Simulation summary

double perovskite Ba2LuNbO6
functional: r2SCAN
volume: 14.7 Å^3/atom

hexagonal AuCuO4Y2 [P-6m2, no. 187], absolute temperature 600 K
functional: r2SCAN
cubic anharmonic force as a percentage of the harmonic force at classical thermal displacements: 27
percentage contribution of four-phonon processes to the scattering of heat-carrying phonons: 22
coherences' conductivity κC as a percentage of total lattice thermal conductivity: 5

AcPtPuO6 [P-31c]
functional: r2SCAN
net magnetization: 0.25 T

rhombohedral BaO3Ti [R3m, no. 160]
functional: r2SCAN
lowest ω_opt(Γ) (< 0 if imaginary): 171.1 1/cm
average lattice thermal conductivity at 300 K: 7.127 W/mK
κL perpendicular to c at 300 K: 7.257 W/mK
κL along the c axis at 300 K: 6.865 W/mK
average κL at 300 K (isotopically pure): 7.156 W/mK
expt.: BaO3Ti (P4mm): thermal conductivity 6.2 W/(m K) (300 K), thermal conductivity 5 W/(m K) (single crystal, in the basal plane, 300 K, steady state), thermal conductivity 4 W/(m K) (along c, 300 K, steady state)

monoclinic F6Ga2Mg [C2/c, no. 15]
functional: HSE06
calculated band gap Eg: 5.46 eV

Sr3Cu3Si [C2/m]
functional: r2SCAN
occupation n_3d per Cu atom: 9.8
DOS-weighted average of E − EF over occupied Cu 3d states: -3.10 eV
occupation n_3p per Si atom: 3.9
DOS-weighted average of E − EF over occupied Si 3p states: -2.57 eV

tetragonal AuSi2Ti2 [P4/mbm, no. 127]
functional: r2SCAN
mean Bader basin volume V_Bader of Ti: 10.3 Å3
mean Bader basin volume V_Bader of Au: 22.3 Å3
mean Bader basin volume V_Bader of Si: 16.2 Å3

Mn3Ta2O8 [I41/a]
functional: HSE06
calculated minimum direct energy gap: 3.73 eV